Simulation summary

When BSe in R-3m is calculated with DFT (LDA) (remark: doubtful: the cell may not be fully relaxed), the volume per atom is 15.6 Å3/atom.
When the lanthanum bismuth selenide LaBiSe3 in Cmcm is calculated with r²SCAN+rVV10, the volume per atom is 28.4 Å3/atom.
When WNbRuCu in P2/m is calculated with r²SCAN+rVV10, the volume per atom is 14.6 Å3/atom.
When B3Ba2N6NaSr2 in Fmmm is calculated with revTPSS, the volume per atom is 16.4 Å3/atom.
We ran DFT (r2SCAN) on CsNa2Ca2F7 in I4/mmm and found that its volume per atom is 16.1 Å3/atom.
We ran DFT-PBEsol on KAgSnF6 in P312 and found that its volume per atom is 18.3 Å3/atom.
We ran r²SCAN+rVV10 on the rubidium beryllium chloride RbBeCl3 in Cmc21 and found that its volume per atom is 25.1 Å3/atom.
We ran PET-MAD-S 1.6 (machine-learned potential) on the aluminum nitride AlN in F-43m (at 1.5 GPa) and found that its volume per atom is 10.4 Å3/atom. As measured, AlN (P63mc) at ambient pressure has a volume of 10.43 Å³/atom (diffraction).
We ran DFT (r2SCAN) on the La-Ag-In compound La2AgIn3 in P3m1 (at 3 GPa) and found that its volume per atom is 26.6 Å3/atom.
When VMnGe in P-62m is calculated with DFT (r2SCAN), the volume per atom is 14.2 Å3/atom.
When the Ca-La-Ir-Ni compound CaLaIrNi in Amm2 is calculated with DFT (LDA), the volume per atom is 21.2 Å3/atom.
We ran DFT (r2SCAN) on scheelite-type BaMoO4 in I41/a and found that its volume per atom is 16.8 Å3/atom. Measurements on BaMoO4 (I41/a) find a volume of 16.67 Å³/atom (298 K, diffraction).
When Ni(NO3)2·2H2O in P21/c is calculated with r²SCAN+U+rVV10, the volume per atom is 9.1 Å3/atom.
When SSc2Te in P63/mmc is calculated with DFT-PBEsol, the volume per atom is 20.2 Å3/atom.
We ran r²SCAN+rVV10 on Cl4F3In5 in C2/m and found that its volume per atom is 25.0 Å3/atom.
We ran optB88-vdW on the Li-Ta-Os-Sn compound LiTaOsSn in F-43m and found that its volume per atom is 16.1 Å3/atom.
When Zr4BiAs3Se4 in Cm is calculated with PET-OMAD-S (machine-learned potential), the volume per atom is 21.0 Å3/atom.
When the silver aluminum oxide AgAlO2 in Pna21 (-1% biaxial strain in the (001) plane) is calculated with DFT-PBEsol, the volume per atom is 12.4 Å3/atom. Experimentally, unstrained AgAlO2 (Pna21) has a volume of 12.73 Å³/atom (diffraction).
When the vanadium nitride V8N in P42/mnm is calculated with DFT (r2SCAN), the volume per atom is 12.4 Å3/atom.
We ran DFT (r2SCAN) on the sodium mercury phosphide Na4HgP2 in R-3m (-0.75% uniaxial strain along [0001]) and found that its volume per atom is 25.8 Å3/atom. In experiments on unstrained Na4HgP2 (R-3m), the volume is 26.32 Å³/atom (diffraction).
When As8InPbSi2Zn4 in Amm2 is calculated with DFT-PBEsol, the volume per atom is 23.3 Å3/atom.
When C2N2NiS2 in C2/m is calculated with r²SCAN+rVV10, the volume per atom is 15.6 Å3/atom. As measured, C2N2NiS2 (C2/m) has a volume of 15.96 Å³/atom (2 K, diffraction).
We ran DFT (r2SCAN) on CsRu(SO4)2 in C2/m and found that its volume per atom is 15.3 Å3/atom.
When the barium iron indium oxide Ba2FeInO6 in P4/mmm is calculated with r²SCAN+U, the volume per atom is 13.7 Å3/atom.
We ran r²SCAN+rVV10 on BrI4Li5 in P3m1 and found that its volume per atom is 30.5 Å3/atom.
We ran AM05 on the strontium copper oxide SrCu2O2 in I41/amd and found that its volume per atom is 14.4 Å3/atom.
When Se3TeW2 in P3m1 (-1.5% biaxial strain in the (0001) plane) is calculated with r²SCAN+rVV10, the volume per atom is 21.3 Å3/atom.
When the potassium thallium gold iodide KTlAu2I4 in I222 (-3.6% biaxial strain in the (010) plane) is calculated with DFT (r2SCAN), the volume per atom is 38.0 Å3/atom.
When the Sr-Ca-Ag compound SrCa2Ag in P4/mmm is calculated with DFT (r2SCAN), the volume per atom is 36.3 Å3/atom.
We ran DFT (r2SCAN) on Pd3Cu2In2 in C2/m and found that its volume per atom is 15.4 Å3/atom.
We ran PET-OMat-S (machine-learned potential) on the gadolinium cobalt lead silicide GdCoPbSi2 in Ama2 and found that its volume per atom is 19.2 Å3/atom.
We ran r²SCAN+D4 on 1T-PtS2 and found that its volume per atom is 18.9 Å3/atom. As measured, PtS2 (P-3m1) has a volume of 18.26 Å³/atom (diffraction).